Q: What does DFT (r2SCAN) give for LaPtGe2 [Cmcm]?
A: The dω/dP of the highest-frequency phonon is 3.5 cm-1/GPa, the mode Grüneisen parameter of the highest-frequency phonon is 1.61, the minimum mode Grüneisen parameter γ$_{min}$ (ω ≥ 50 cm-1) is 0.3 and the bulk modulus is 105 GPa.

Q: What does r²SCAN+U give for CaMnCmTiO6 [Pc]?
A: The titanium 3d occupation number per atom is 1.9, the titanium 3d band centre (filled states only, valence band top at zero) is -4.56 eV, the oxygen 2p occupation number per atom is 5.0 and the oxygen 2p band centre (filled states only, valence band top at zero) is -3.69 eV.

Task: estimate the DFT (r2SCAN) result for MnAlCr$_{2}$Se$_{6}$ [R3, #146].
Answer: Fermi-level density of states 0.33 per eV per atom

Task: estimate the r²SCAN with HSE06 band edges result for a N$_{O}$ center in Zn$_{4}$O(AsO$_{4}$)$_{2}$ [P2$_{1}$/c, #14] (4e site at (0.28, 0.18, 0.15), most favorable growth conditions for the defect).
Answer: formation energy at the VBM for charge state +1 3.01 eV, formation energy at the VBM for charge state 0 4.01 eV and formation energy at the VBM for charge state -1 5.48 eV

Task: estimate the r²SCAN with HSE06 band edges result for an In$_{Cu}$ center in CuInHfS$_{4}$ [Imma, #74] (optimal growth conditions for forming the defect) (remark: further charges may be stable).
Answer: formation energy with the Fermi level at midgap -0.43 eV

Q: What does DFT (r2SCAN) give for Ca$_{3}$N$_{4}$ [C2/m, #12]?
A: The −ε$_{1}$/ε$_{2}$ at 633 nm is 1.2, the α$_{s}$ (opaque sample) is 57 %, the bandwidth of hyperbolic dispersion is 1.05 eV and the avg. Im ε$_{inter}$ for λ from 800 to 2500 nm is 20.

Q: What does r²SCAN + SOC give for Rb$_{2}$Al$_{2}$P$_{2}$O [C2/m, #12]?
A: The r²SCAN energy gap with spin-orbit interaction is 2.49 eV.

Q: What does DFT (LDA) give for the (10-10) surface of ZrCu2Ga [P63/mmc] (3.6 Å film) (remark: doubtful: it includes the strain energy of another functional's geometry)?
A: The surface energy σ is 2.39 J m-2.

Task: estimate the DFT (r2SCAN) result for ordered CdS$_{0.25}$Se$_{0.5}$Te$_{0.25}$ [Amm2, #38] (remark: without LO-TO splitting).
Answer: highest optical phonon frequency at Γ 248 cm⁻¹

Task: estimate the r²SCAN+rVV10 result for MnZrTe$_{3}$ [P2$_{1}$/m, #11] (for T = 600 K).
Answer: lattice heat conductivity 0.96 W/m·K, lattice thermal conductivity κ$_{pure}$ of isotopically pure material 0.96 W/m·K, phonon thermal conductivity κ$_{ph}$ in grains of size 100 nm 0.81 W/m·K, phononic thermal diffusivity 0.62 mm²/s, isochoric heat capacity per unit volume 1.54 MJ/(m³ K) and anharmonic phonon linewidth as a percentage of phonon frequency (weighted by heat capacity) 5.4

Task: estimate the DFT-PBEsol result for ordered BeZn$_{0.5}$Hg$_{0.5}$S$_{2}$ [P$\bar{4}$2m, #111].
Answer: minimum optical phonon frequency ω$_{min}$ at the Γ point (imaginary modes negative) 65.28 cm⁻¹, one-third of the trace of the high-frequency dielectric tensor 6.610 and orientationally averaged refractive index in the long-wavelength limit 2.571

Task: estimate the AM05 result for PtRhCu6 [P4/mmm].
Answer: enthalpy of formation -0.03 eV/atom

Task: estimate the DFT (r2SCAN) result for ZnHfO$_{3}$ [R3c, #161].
Answer: crystal density 8.40 g/cm³, energy relative to competing phases 70 meV atom⁻¹ and cohesive energy (E$_{coh}$) 6.14 eV/atom

Task: estimate the r²SCAN shifted to the HSE06 gap result for monoclinic PtCaH3 [C2/c].
Answer: principal refractive index at 589 nm (5° from a) 3.18, refractive index along the b axis at 589 nm 3.44 and refractive index at 589 nm nearly normal to the ab plane 3.79

Q: What does DFT (r2SCAN) give for ordered Ba$_{0.375}$Sr$_{1.625}$AlRuO$_{6}$ [R3m, #160]?
A: The maximum on-site magnetic moment is 1.49 μ_B, the magnetization is 0.00 T and the FM stabilisation energy against the most favourable competing order is -77 meV per magnetic atom.

Q: What does vdW-DF2 give for GdPd$_{3}$ [Pm$\bar{3}$m, #221]?
A: The volume is 19.7 Å³/atom.
As measured, GdPd3 (Pm-3m) has a volume of 16.98 Å³/atom (diffraction).

Task: estimate the hybrid DFT (HSE06) result for Sr$_{2}$ZnO$_{2}$Br$_{2}$ [C2/m, #12] (remark: doubtful: it includes the strain energy of another functional's geometry).
Answer: enthalpy of formation -2.28 eV/atom

Q: What does r²SCAN+U give for BaUMoO$_{6}$ [C2/c, #15]?
A: The E$_{hull}$ is 126 meV atom⁻¹ and the crystal density is 6.21 g/cm³.

Q: What does DFT (r2SCAN) give for FeCo$_{3}$ [Immm, #71]?
A: The bandwidth of hyperbolic dispersion is 0.00 eV and the avg. Im ε$_{inter}$ for λ from 800 to 2500 nm is 19.

Q: What does r²SCAN+rVV10 give for Na$_{2}$ZnBr$_{4}$ [Pnma, #62]?
A: The a-axis hole effective mass is 2.2 m0, the hole eff. mass (b direction) is 2.8 m0 and the hole effective mass along c is 3.5 m0.

Q: What does r²SCAN + SOC give for BiInWO6 [P-31c]?
A: The thermopower S (undoped, c direction, 900 K) is 176 μV K⁻¹.

Task: estimate the DFT (r2SCAN) result for YNi$_{4}$Au [F$\bar{4}$3m, #216].
Answer: ħω_p 3.14 eV, r.m.s. Fermi speed 2.39 ×10⁵ m/s, ρ$_{0}$ × λ 15.4 ×10⁻¹⁶ Ω m² and transport spin polarisation -6 %

Task: estimate the r²SCAN+rVV10 result for amorphous Zn66In34 oxide (remark: a learned potential made the glass).
Answer: Cahill-Watson-Pohl minimum thermal conductivity at T = 300 K 0.89 W/m·K, Cahill-Pohl lower limit to the thermal conductivity at high T 0.99 W/m·K, longitudinal sound velocity v$_{l}$ 4.91 km/s and v$_{T}$ 2.40 km/s

Task: estimate the DFT (r2SCAN) result for Cu$_{3}$Se$_{2}$ [R32, #155].
Answer: elastic stiffness constant C$_{11}$ 115 GPa, elastic stiffness constant C$_{12}$ 59.9 GPa, elastic stiffness constant C$_{13}$ 63.3 GPa, elastic stiffness constant C$_{33}$ 79.5 GPa and elastic stiffness constant C$_{14}$ -4.2 GPa